First-principles data

compound & symmetry & system & experimental value & functional & result \\
\hline
orthorhombic Tm$_4$IrHg$_3$ & Cmmm, orthorhombic & - & - & PBEsol, quasi-harmonic to first order, at constant pressure, with the electrons' part, if any & PBEsol specific heat at constant pressure at 300 K 204.0 J/(mol K) \\
rhombohedral MgHfN$_2$ & R-3m, rhombohedral & - & - & PBEsol, quasi-harmonic to first order, at constant pressure & PBEsol specific heat at constant pressure at 300 K 77.6 J/(mol K) \\
CaCu5-type lanthanum pentanickel & - & u: 8.5, double counting: fixed, kelvin: 600 & LaNi5 (Haucke compound, P6/mmm): Sommerfeld coefficient 36.48 mJ/(mol K²) (polycrystal, low-temperature calorimetry); LaNi5 (P6/mmm): band gap 0 eV (a metal, no gap) & PBEsol+DMFT at 600 K with U = 8.5 eV and a fixed double counting, paramagnetic & gap in the paramagnetic DMFT spectral function 0.0 eV; DMFT mass enhancement 1.9; linear specific-heat coefficient γ (DMFT, per f.u.) 43.0 mJ/(mol K²); max. long-lived local moment m$_z$ (DMFT, PM phase) 0.2 Bohr magnetons; largest unscreened (instantaneous) local moment along one axis within DMFT 1.03 Bohr magnetons \\
cubic Ni$_2$BeSi & Fm-3m, cubic & element: Ni & - & r2SCAN, harmonic & band-edge frequency ratio f$_{upper}$/f$_{lower}$ of the first phononic bandgap calculated with r2SCAN (1 if no gap exists) 1.42; r2SCAN-calculated energy of zero-point motion 51.1 meV per atom; r2SCAN vibrational entropy at 298 K 91.6 J/(mol K); mean vibration frequency of nickel atoms with the r²SCAN meta-GGA 180 cm^-1; nickel mean force constant ⟨F⟩ calculated with r2SCAN 130 N/m; one-dimensional root-mean-square displacement of nickel at 0 K from r2SCAN 0.043 Å \\
hcp hafnium metal (Hf) & - & - & linear thermal expansion coefficient 5.9 10⁻⁶/K (hcp, 273 to 1273 K), Grüneisen parameter 0.98, heat capacity 26.1 J/(mol K) (hcp, 293 K), standard entropy 43.6 J/(mol K) (298 K) & PBEsol & lowest zone-centre optic mode frequency (negative when imaginary) 79.74 cm^-1; mean linear thermal expansivity at 300 K 6.415 ppm/K; mode-averaged Grüneisen parameter at T = 300 K 1.149; isobaric heat capacity C$_p$ at T = 300 K 25.18 J/(mol K); entropy at 298.15 K 44.94 J/(mol K) \\
trigonal Zr$_3$TcOs$_2$ & P-3m1, trigonal & - & - & r2SCAN, harmonic & band-edge frequency ratio f$_{upper}$/f$_{lower}$ of the first phononic bandgap calculated with r2SCAN (1 if no gap exists) 1; r2SCAN-calculated energy of zero-point motion 31.6 meV per atom; r2SCAN vibrational entropy at 298 K 191.4 J/(mol K) \\
ThCl2 & R-3m & - & - & PET-MAD, harmonic (on a structure that the potential relaxed and DFT didn't) & upper edge divided by lower edge of the lowest-frequency gap in the phonon spectrum computed with a machine-learning force field (1 without a gap) 1.7; zero-point energy from a machine-learned potential 27.9 meV per atom; S$_{vib}$ (298 K, MLIP) 111.6 J/(mol K); harmonic heat capacity at 298 K by a learned potential 71.1 J/(mol K) \\
trigonal Ti$_2$TaC$_2$N & P-3m1, trigonal & - & - & PET-OMAD-S (machine-learned potential) & lowest zone-centre optic mode frequency (negative when imaginary) 158.7 cm^-1; mean linear thermal expansivity at 300 K 6.072 ppm/K; in-plane (⊥ c) coefficient of linear thermal expansion at 300 K 7.309 ppm/K; linear thermal expansion coefficient parallel to the c axis at 300 K 3.598 ppm/K; mode-averaged Grüneisen parameter at T = 300 K 1.644; isobaric heat capacity C$_p$ at T = 300 K 108.30 J/(mol K) \\